{"compound": "Sc6Mg2ON", "space_group": "#225", "method": "DFT (r2SCAN)", "⟨q_Bader⟩(Sc) [e]": 0.67, "⟨q_Bader⟩(Mg) [e]": -0.12, "⟨q_Bader⟩(O) [e]": -1.60, "⟨q_Bader⟩(N) [e]": -2.15}
{"compound": "FrVMo2O8", "space_group": "#164", "method": "r2SCAN+U", "average spin moment m_s per V site including the moments it induces [μB]": 2}
{"compound": "SrBiCuSe3", "space_group": "#11", "method": "r2SCAN+rVV10", "mean atoms-in-molecules (AIM) basin volume for Sr [Å^3]": 19.4, "mean atoms-in-molecules (AIM) basin volume for Bi [Å^3]": 22.7, "mean atoms-in-molecules (AIM) basin volume for Cu [Å^3]": 14.0, "mean atoms-in-molecules (AIM) basin volume for Se [Å^3]": 33.2}
{"compound": "BaRh2P2", "space_group": "#139", "lab value": "Debye temperature 268 K (polycrystal, calorimetric, T^3 term of the specific heat)", "method": "DFT (r2SCAN)", "remark": "metallic, and in good metals electrons carry most of the heat", "electronic heat conductivity λ_e at 300 K by the Wiedemann–Franz–Lorenz law [W/(m·K)]": 20, "bulk/shear modulus ratio": 1.90, "compressional wave velocity [km s⁻¹]": 4.87, "transverse sound velocity [km s⁻¹]": 2.71, "mean sound velocity v_m [km s⁻¹]": 3.01, "Debye temperature θ_D [K]": 331, "lower limit of lattice thermal conductivity [W/(m·K)]": 0.78}
{"compound": "BiOBr(001) [P4/nmm] with a Cu3NbS4(100) [P-43m] overlayer", "method": "r2SCAN+rVV10", "closest atomic contact across the interface [angstrom]": 2.46}
{"compound": "P4/mbm RbAlF4(100) on P-3m1 HfS2(0001)", "method": "r2SCAN+rVV10 with HSE06 band edges", "valence band offset E_v(film) − E_v(substrate) [eV]": -2.71, "conduction band offset E_c(film) − E_c(substrate) [eV]": 5.10}
{"compound": "TlCaAsI6", "space_group": "#149", "method": "r2SCAN+rVV10", "formation energy relative to the convex hull [meV atom⁻¹]": 53, "E_coh [eV/atom]": 2.63, "theoretical density [g cm⁻³]": 4.80, "heat of formation with spin-orbit effects included [eV/atom]": -0.787}
{"compound": "Y3NiAg2", "space_group": "#123", "method": "DFT (r2SCAN)", "remark": "without LO-TO splitting", "ω_max(Γ) [1/cm]": 171}
{"compound": "Pnma NiSi(001) on P4/nmm LaOCl(001)", "method": "r2SCAN+rVV10", "closest atomic contact across the interface [angstrom]": 2.41, "dipole-induced potential shift at the interface [eV]": 0.486}
{"compound": "Cs2PbZnBr6", "space_group": "#225", "method": "hybrid DFT (HSE06)", "computed bandgap energy [eV]": 2.6}
{"compound": "CsGdCdTe3", "space_group": "#63", "method": "r2SCAN+rVV10", "net magnetic moment μ [μB per atom]": 0.0}
{"compound": "TiPd", "space_group": "#123", "method": "DFT (r2SCAN)", "stiffness coefficient c11 [GPa]": 283, "stiffness coefficient c12 [GPa]": 69.9, "stiffness coefficient c13 [GPa]": 134, "stiffness coefficient c33 [GPa]": 257, "stiffness coefficient c44 [GPa]": 81.6, "stiffness coefficient c66 [GPa]": 28.0}
{"compound": "C4H5ON2I", "space_group": "P-1", "system": "electrons", "method": "HSE06 with spin–orbit coupling", "Seebeck coefficient α for a doping density of 1e+18/cm³ at 900 K [μV K⁻¹]": -758, "Seebeck coefficient α for a doping density of 1e+19/cm³ at 900 K [μV K⁻¹]": -559, "Seebeck coefficient α for a doping density of 1e+20/cm³ at 900 K [μV K⁻¹]": -361, "Seebeck coefficient α for a doping density of 1e+21/cm³ at 900 K [μV K⁻¹]": -164}
{"compound": "Sc2Mo", "space_group": "C2/m", "method": "DFT (r2SCAN)", "m(Mo) [μB]": -0.04}
{"compound": "Hf3ZrAl2", "space_group": "#42", "method": "DFT (r2SCAN)", "plasma frequency ω_p [eV]": 3.58, "v_F,rms [×10⁵ m/s]": 3.38, "ρ·λ [×10⁻¹⁶ Ω m²]": 14.0, "smallest principal plasma frequency [eV]": 2.92, "plasma frequency along the direction where it is highest [eV]": 4.49, "resistivity scaling figure of merit ρλ for the best axis [×10⁻¹⁶ Ω m²]": 9.67}
{"compound": "ThCr2Si2-type YIr2Si2", "method": "DFT (r2SCAN)", "superconducting critical temperature T_c at μ* = 0.10 [K]": 0.32, "superconducting critical temperature T_c at μ* = 0.16 [K]": 0.00}
{"compound": "Hg2GeSiAs4", "space_group": "I-4", "method": "r2SCAN+rVV10", "u_rms,∥c(As, 298 K) [angstrom]": 0.121, "rms displacement of As perpendicular to c at 298 K [angstrom]": 0.107}
{"compound": "beta-CuSCN", "space_group": "#186", "system": "conduction-band electrons", "method": "HSE06 with spin–orbit coupling", "Seebeck coefficient α for a doping density of 1e+18/cm³ at 900 K [μV K⁻¹]": -759, "Seebeck coefficient α for a doping density of 1e+19/cm³ at 900 K [μV K⁻¹]": -561, "Seebeck coefficient α for a doping density of 1e+20/cm³ at 900 K [μV K⁻¹]": -363, "Seebeck coefficient α for a doping density of 1e+21/cm³ at 900 K [μV K⁻¹]": -169}
{"compound": "HgZn3STe3", "space_group": "#156", "system": "+2.4% (10-10) biaxial strain, out-of-plane dimension fixed", "method": "GAM", "remark": "without LO-TO splitting", "ω_max(Γ) [1/cm]": 257}
{"compound": "Au6Ge2Bi", "space_group": "#12", "method": "DFT (r2SCAN)", "D(E_F) with spin-orbit interaction [per eV per atom]": 0.35}
{"compound": "NaSmTe2", "space_group": "#166", "system": "T = 300 K", "method": "r2SCAN+rVV10", "median speed of the phonons responsible for heat conduction along the hardest heat-flow direction [km s⁻¹]": 0.84, "κ-weighted median phonon lifetime for transport along the least conductive direction [ps]": 12}
{"compound": "CoAg2Cu3", "space_group": "#156", "method": "DFT (r2SCAN)", "net magnetic moment μ [μB per atom]": 0.3}
{"compound": "NaPb2IO6", "space_group": "#225", "method": "DFT (r2SCAN)", "nearest-neighbour I–O distance [angstrom]": 1.87, "nearest-neighbour Na–O distance [angstrom]": 2.21, "nearest-neighbour Pb–O distance [angstrom]": 2.89}
{"compound": "TiPdAu", "space_group": "I4mm", "system": "-2% uniaxial strain along [110]", "method": "r2SCAN+rVV10", "N(E) within ~0.2 eV of E_F [states/eV per atom]": 0.453, "⟨v_F⟩ [10⁵ m/s]": 4.148}
{"compound": "Hf3NiPd2Ga3", "space_group": "#174", "method": "DFT (r2SCAN)", "E_form [eV/atom]": -0.7}
{"compound": "Pd5SnSi", "space_group": "#123", "system": "(001)-oriented surface", "method": "RPBE", "remark": "on the Pd side of (001), nearest to Pd", "DFT-RPBE H2S dissociation barrier starting from the gas-phase molecule [eV]": 0.02, "activation barrier E_a for H2S(ads) dissociation calculated with the RPBE functional [eV]": 0.28, "transition-state energy E_TS for dissociative adsorption of H2S with the RPBE functional [eV]": 0.02, "RPBE dissociative adsorption energy of H2S (adjacent fragments) [eV]": -0.75}
{"compound": "Y4PNS2", "space_group": "#10", "method": "DFT (PBEsol)", "N(E) within ~0.2 eV of E_F [states/eV per atom]": 0.295, "Hill-averaged shear modulus G_H [GPa]": 72.12, "Hill Young's modulus E_H [GPa]": 177.0, "Poisson's ratio (Hill)": 0.227, "longitudinal sound velocity v_l (polycrystalline) [km s⁻¹]": 6.392, "transverse sound velocity v_t of the polycrystalline aggregate [km s⁻¹]": 3.798}
{"compound": "SrCaCdTeO6", "space_group": "#8", "method": "DFT (r2SCAN)", "directionally averaged hole effective mass (harmonic mean) [m_0]": 1.412}
{"compound": "Pb7Al16SbTe32", "space_group": "#97", "method": "HSEsol", "remark": "the magnetic order is undecided", "maximum local magnetic moment [μB]": 0.42, "magnetic polarization J [T]": 0.01}
{"compound": "TlNpGeSe3", "space_group": "P21/m", "method": "r2SCAN+rVV10", "E_form [eV/atom]": -0.9}
{"compound": "Ba2Pt4InSn3", "space_group": "#115", "method": "DFT (r2SCAN)", "nearest-neighbour Pt–Sn distance [angstrom]": 2.70, "nearest-neighbour Pt–In distance [angstrom]": 2.75, "nearest-neighbour Ba–Pt distance [angstrom]": 3.54}
{"compound": "CaPb3Te4", "space_group": "#65", "method": "r2SCAN+rVV10", "theoretical density [g cm⁻³]": 7.20, "energy above the lowest-energy combination of other phases [meV atom⁻¹]": 14, "E_coh [eV/atom]": 3.53}